| compound | space group | case | theory | remark | magnetic moment per atom [μB per atom] | measured |
|---|---|---|---|---|---|---|
| stibivanite-2M (Sb<sub>2</sub>VO<sub>5</sub>) | - | ferromagnetic | PBEsol | - | 0.1 | - |
| L10 FePt | - | - | PBEsol | - | 1.6 | net moment 1.7 μB/atom |
| Mn<sub>2</sub>ZnN | Cmcm, No. 63 | - | r²SCAN | - | 0.0 | - |
| RuSi<sub>3</sub> | Cmce, No. 64 | - | r²SCAN | - | 0.0 | - |
| Ti<sub>2</sub>Te<sub>3</sub> | P2<sub>1</sub>/m, No. 11 | - | r2SCAN+rVV10 | - | 0.4 | - |
| Ta<sub>2</sub>VFe | P4/mmm, No. 123 | - | r²SCAN | - | 0.0 | - |
| Ru7RhPt2 | R3m | - | r²SCAN | - | 0.0 | - |
| Ba<sub>4</sub>SrFe<sub>3</sub>O<sub>12</sub> | Im-3m, No. 229 | - | r2SCAN+U | - | 0.5 | - |
| Sr<sub>2</sub>CoRhO<sub>6</sub> | C2/m, No. 12 | - | r2SCAN+U | - | 0.6 | - |
| CoPd<sub>9</sub>Cu<sub>2</sub> | P4/mmm, No. 123 | - | r²SCAN | - | 0.4 | - |
| SiTe2Se2 | P1 | - | r2SCAN+rVV10 | - | 0.0 | - |
| Zr4RhSi4 | C2/m | - | r²SCAN | - | 0.0 | - |
| Ta<sub>2</sub>MnCo<sub>3</sub> | R-3m, No. 166 | - | r²SCAN | - | 0.6 | - |
| TiCl<sub>3</sub> | C2/c, No. 15 | - | r2SCAN+U+rVV10 | - | 0.0 | - |
| ScCr<sub>2</sub>Ga<sub>4</sub> | I4/mmm, No. 139 | - | r²SCAN | - | 0.0 | - |
| PrNi<sub>2</sub>Pd<sub>2</sub>Al | Cmmm, No. 65 | - | r²SCAN | 4f moments left out | 0.0 | - |